First-principles data

Rb2LiHgF6 [Fm-3m, cubic] | r2SCAN | net spin moment 0.10 μ_B/atom
Si2P2S [Imm2] | r2SCAN | net spin moment 0.00 μ_B/atom
L21 Fe$_{2}$MnSi | BEEF-vdW (remark: in its own antiferromagnetic order) | net spin moment 0.00 μ_B/atom; vs measured: saturation moment per atom = 0.525 μB (magnetization)
ZrCoRhSi2 [I-4m2] | r2SCAN | net spin moment 0.00 μ_B/atom
Ni$_{2}$O$_{3}$ [R$\bar{3}$, no. 148] | r2SCAN+U | net spin moment 0.40 μ_B/atom
BaCaGe [P6$_{3}$/mmc, no. 194] | r2SCAN | net spin moment 0.00 μ_B/atom
YCrO3 [Pnma] | r2SCAN+U | net spin moment 0.00 μ_B/atom
Ca$_{2}$HfVSb$_{4}$ [P2/m, no. 10] | HSE06 | net spin moment 0.23 μ_B/atom